{"compound": "RbInS2", "space_group": "C2/c, No. 15", "experimental value": "volume 29.33 Å³/atom (diffraction)", "method": "revPBE", "atomic volume [Å^3/atom]": 32.9}
{"compound": "V4MgC2Sb", "space_group": "P-6m2", "method": "GGA-PBEsol", "atomic volume [Å^3/atom]": 13.2}
{"compound": "danburite (CaSi2B2O8)", "experimental value": "volume 10.45 Å³/atom (298 K, diffraction)", "method": "r²SCAN", "atomic volume [Å^3/atom]": 10.5}
{"compound": "Fe5F18", "space_group": "P-31m, No. 162", "method": "r²SCAN+U", "atomic volume [Å^3/atom]": 16.2}
{"compound": "C", "space_group": "Fd-3m, No. 227", "system": "-1.2% uniaxial strain along [111]", "experimental value": "unstrained C (Fd-3m): volume 5.67 Å³/atom (313 K, diffraction)", "method": "LDA", "atomic volume [Å^3/atom]": 5.5}
{"compound": "Tl2Mn2SbSe6", "space_group": "C2/m, No. 12", "method": "r²SCAN+rVV10", "atomic volume [Å^3/atom]": 25.6}
{"compound": "K2LiScI2Br4", "space_group": "I4/m, No. 87", "system": "+1.5% biaxial strain in the (110) plane", "method": "r²SCAN", "atomic volume [Å^3/atom]": 32.7}
{"compound": "Gd2SCl4", "space_group": "C2/c", "method": "r²SCAN", "atomic volume [Å^3/atom]": 23.9}
{"compound": "InGa3P4", "space_group": "Pm, No. 6", "system": "at 3 GPa", "method": "PBE0", "atomic volume [Å^3/atom]": 20.9}
{"compound": "Hg2SnSiAs4", "space_group": "I-4, No. 82", "method": "r²SCAN+rVV10", "atomic volume [Å^3/atom]": 25.9}
{"compound": "Sn11MoO24", "space_group": "Pmmm, No. 47", "method": "r²SCAN", "atomic volume [Å^3/atom]": 12.1}
{"compound": "NiCoSe2", "space_group": "R-3m, No. 166", "method": "AM05", "atomic volume [Å^3/atom]": 17.0}
{"compound": "NaAuC2", "space_group": "P4/mmm, No. 123", "method": "SCAN+rVV10", "atomic volume [Å^3/atom]": 17.4}
{"compound": "CsCo2As2", "space_group": "Amm2, No. 38", "method": "r²SCAN", "atomic volume [Å^3/atom]": 22.7}
{"compound": "MgHgZn2Se4", "space_group": "P-4m2, No. 115", "system": "-1.5% biaxial strain in the (001) plane", "method": "PBEsol+D3(BJ)", "atomic volume [Å^3/atom]": 23.9}
{"compound": "ZrTiO4", "space_group": "Cmmm", "method": "r²SCAN", "atomic volume [Å^3/atom]": 11.6}
{"compound": "Sc2Hf3N4", "space_group": "R-3m, No. 166", "method": "r²SCAN", "atomic volume [Å^3/atom]": 12.8}
{"compound": "TiPdGe", "space_group": "P-62m", "experimental value": "volume 15.52 Å³/atom (293 K, diffraction)", "method": "HSE06", "atomic volume [Å^3/atom]": 15.4}
{"compound": "SrCaSn3", "space_group": "Cmcm, No. 63", "method": "r²SCAN", "atomic volume [Å^3/atom]": 32.5}
{"compound": "TiMnO3-I", "experimental value": "volume 10.89 Å³/atom (diffraction)", "method": "r²SCAN", "remark": "not the ground state", "atomic volume [Å^3/atom]": 10.8}
{"compound": "AuLiCuPSe4", "space_group": "I-4", "method": "MACE-MPA-0 (machine-learned potential)", "atomic volume [Å^3/atom]": 22.9}
{"compound": "CrRh2Pt3", "space_group": "Cm, No. 8", "method": "GGA-PBEsol", "atomic volume [Å^3/atom]": 13.9}
{"compound": "C54 TiSi2", "experimental value": "volume 14.14 Å³/atom (diffraction)", "method": "GGA-PBEsol", "atomic volume [Å^3/atom]": 13.8}
{"compound": "BaSr3Pt4Te4", "space_group": "C2/m, No. 12", "system": "+1% uniaxial strain along [010]", "method": "r²SCAN+D3(BJ)-ATM", "atomic volume [Å^3/atom]": 26.9}
{"compound": "B4P2AsSb", "space_group": "R3m", "method": "PET-MAD-S 1.6 (machine-learned potential)", "atomic volume [Å^3/atom]": 13.7}
{"compound": "MoSi2-type Ti2Pd", "space_group": "I4/mmm, No. 139", "experimental value": "volume 16.00 Å³/atom (diffraction)", "method": "r²SCAN+D3(BJ)", "atomic volume [Å^3/atom]": 15.6}
{"compound": "Y6In2N", "space_group": "Fm-3m, No. 225", "method": "MACE-MPA-0 (machine-learned potential)", "atomic volume [Å^3/atom]": 25.7}
{"compound": "La3RhZn", "space_group": "C2/m, No. 12", "method": "r²SCAN", "atomic volume [Å^3/atom]": 28.1}
{"compound": "Ti4SnPN2", "space_group": "P-6m2", "method": "HSE06", "atomic volume [Å^3/atom]": 13.0}
{"compound": "Zn3MoO6", "space_group": "P63/mcm, No. 193", "method": "r²SCAN", "atomic volume [Å^3/atom]": 12.4}
{"compound": "Ru6GeSi2", "space_group": "P-62m", "method": "OFR2", "atomic volume [Å^3/atom]": 13.6}
{"compound": "CoPt2Cu3", "space_group": "Pmmm, No. 47", "method": "EAM (force field)", "atomic volume [Å^3/atom]": 12.3}